Simulation summary

1. SrCu2GeO4 (space group P3_221): MS0 mean atomic volume 13.1 Å³ per atom
2. Cu2Mn(PO4)2 (space group P1): r²SCAN+U mean atomic volume 11.4 Å³ per atom
3. HfZrZnN (space group C2/m): PBEsol mean atomic volume 15.3 Å³ per atom
4. L12 FePt3 (space group Pm-3m): r²SCAN+rVV10 mean atomic volume 14.5 Å³ per atom [measured: volume = 14.42 Å³/atom (diffraction)]